DFT results

monoclinic Ni$_{3}$Se$_{4}$ in C2/m, fixed Pd$_{3}$Se$_{4}$ cell by HSE06 → calculated electronic band gap 0.00 eV [measured: unstrained Ni3Se4 (C2/m): band gap 0 eV (metallic, no gap)]
tetragonal ordered CdTe$_{0.5}$S$_{0.5}$ in I$\bar{4}$2d by HSE06 → calculated smallest direct gap 1.59 eV, calculated band gap including spin-orbit coupling 1.45 eV
tetragonal ordered Ba$_{0.25}$Sr$_{0.75}$NbO$_{3}$ in P4/mmm by r2SCAN → stiffness matrix element C$_{11}$ 288 GPa, stiffness matrix element C$_{12}$ 143 GPa, stiffness matrix element C$_{13}$ 105 GPa, stiffness matrix element C$_{33}$ 363 GPa, stiffness matrix element C$_{44}$ 72.9 GPa, stiffness matrix element C$_{66}$ 125 GPa
orthorhombic Fe$_{3}$MnNi$_{3}$Pt in Imm2 by PBEsol → electronic DOS in a window of about ±0.2 eV centered on the Fermi energy 0.980 states/eV per atom, electron spin polarization in an energy window around E$_{F}$ -3.66 %, largest local magnetic moment (spin contribution) 2.690 μB
Al$_2$CdGeSbAs$_3$ in Cm, #8 by LDA → formation enthalpy -0.21 eV per atom
trigonal Ba$_{3}$FeMn$_{2}$O$_{9}$ in P3m1, under biaxial strain of -1.5% in the (0001) plane by PBEsol+DMFT → maximum dynamically screened moment of a d shell in the paramagnetic state 3.736 μB, maximum instantaneous local moment of a d shell 3.896 μB
cubic PdSe$_{2}$ in Pa$\bar{3}$ by HSEsol → electronic DOS in a window of about ±0.4 eV centered on the Fermi energy 0.440 states/eV per atom
(100) tetragonal Co$_{4}$Fe$_{4}$Ni$_{5}$ surface in I4/m, film thickness 4.5 Å by PBEsol+DMFT → calculated electronic band gap 0.00 eV